For boron, the first electron affinity is 27 kJ/mol.

For carbon, the first electron affinity is 122 kJ/mol.

Nitrogen has no positive first electron affinity: its atomic anion is unbound.

What is the first electron affinity of oxygen? It is 141 kJ/mol.